DFT results

formula; symmetry; experimental value; theory; result
perovskite InBiO3; Pna21; volume 13.99 Å³/atom (diffraction); DFT-r2SCAN; "volume at 300 K 14.30 Å³/atom; density at 300 K 8.63 g/cm³; static bulk modulus 99 GPa; bulk modulus at 0 K 97 GPa; bulk modulus at 300 K 94 GPa; heat capacity at constant pressure at 300 K 106.0 J/(mol K)"
AgPd2; I4/mmm; -; DFT-r2SCAN; "energy above hull 12 meV/atom; cohesive energy 3.73 eV/atom; states at Fermi level 0.74 per eV per atom; unenhanced Sommerfeld coefficient 5.25 mJ/(mol K²); density 11.35 g/cm³"
Ba2Pd4GeSb3; P-4m2; -; DFT-r2SCAN; "energy above hull 16 meV/atom; cohesive energy 4.02 eV/atom; states at Fermi level 0.52 per eV per atom; unenhanced Sommerfeld coefficient 12.4 mJ/(mol K²); density 7.97 g/cm³; formation energy with spin-orbit coupling -0.816 eV/atom"
Ta4VRu5; P4/mmm; -; DFT-r2SCAN; "energy above hull 79 meV/atom; cohesive energy 7.13 eV/atom; states at Fermi level 0.89 per eV per atom; unenhanced Sommerfeld coefficient 21.0 mJ/(mol K²); density 13.93 g/cm³; formation energy with spin-orbit coupling -0.343 eV/atom"